Measured properties

As measured, C8H10ClN2O2 (C2, Z = 4, 180 K, diffraction) is found to have a conventional cell volume of 916.2 Å³.

Cs3AlP2 (P21/c, Z = 8, diffraction) was studied experimentally, and its conventional cell volume equals 1815 Å³.

As measured, ZnPH3CO4 (R-3, hexagonal axes, 180 atoms per cell, 296 K, diffraction) is found to have a conventional cell volume of 1719 Å³.

Ag2H12PtC4N4O8 (P21/c, Z = 2, 120 K, diffraction) was studied experimentally, and its conventional cell volume equals 644.4 Å³.